First-principles data

La2SiP (Cmcm) by HSE06 -> mean atomic volume 27.0 Å^3/atom
Pb2Ge2STe3 (R3m), +2.4% (0001) biaxial strain by LDA -> mean atomic volume 27.8 Å^3/atom
In4Ga3N2As5 (R3m) by PET-OMAD-S (machine-learned potential) -> mean atomic volume 22.4 Å^3/atom
La4Cu3Ge (Pmm2), +0.8% (001) biaxial strain by PET-MAD-S 1.6 (machine-learned potential) -> mean atomic volume 25.3 Å^3/atom
TiW (Pmm2) by SCAN -> mean atomic volume 16.1 Å^3/atom
Mg2NbS2F3 (P-6m2) by r2SCAN -> mean atomic volume 15.0 Å^3/atom
SnTaV3O12 (R3c) by r2SCAN -> mean atomic volume 16.9 Å^3/atom
Mg2CoZn3 (R-3m) by PBEsol -> mean atomic volume 14.7 Å^3/atom
Sr2Zn2InGa5 (C2) by r2SCAN+SOC -> mean atomic volume 21.4 Å^3/atom
CaZnBiSb (I4/mmm), -0.5% (100) biaxial strain by HSE06 -> mean atomic volume 26.8 Å^3/atom
LiLuSi2O6 (R-3) by LDA -> mean atomic volume 10.1 Å^3/atom
Cd2Si2SbP3 (C2) by r2SCAN -> mean atomic volume 23.2 Å^3/atom
CoTe2O5 (Pbcn) by r2SCAN+U -> mean atomic volume 14.7 Å^3/atom
AlN by r2SCAN -> mean atomic volume 10.4 Å^3/atom [lab value: volume 10.43 Å³/atom (diffraction)]
Rb2Pd2Hg (R-3m) by r2SCAN+rVV10 -> mean atomic volume 38.8 Å^3/atom
Ta4Cu3 (P6/mmm) by r2SCAN -> mean atomic volume 15.1 Å^3/atom
pyrochlore Eu2Ir2O7 by r2SCAN -> mean atomic volume 12.4 Å^3/atom
C18H10O4 (P-1) by r2SCAN+rVV10 -> mean atomic volume 9.6 Å^3/atom [lab value: volume 10.14 Å³/atom (173 K, diffraction)]
CrFeNi (I4mm) by r2SCAN -> mean atomic volume 11.9 Å^3/atom
SrCoGa5 (P4/mmm) by r2SCAN -> mean atomic volume 18.4 Å^3/atom
MgNiRhSb (F-43m) by r2SCAN -> mean atomic volume 15.1 Å^3/atom
Ac2(CN2)Se2 (C2/m) by r2SCAN -> mean atomic volume 23.7 Å^3/atom
Zn4SSe2Te (I-42m) by LDA -> mean atomic volume 22.2 Å^3/atom
LaPdZnGe2 (I-4m2), +1% biaxial strain in the (110) plane by r2SCAN -> mean atomic volume 19.6 Å^3/atom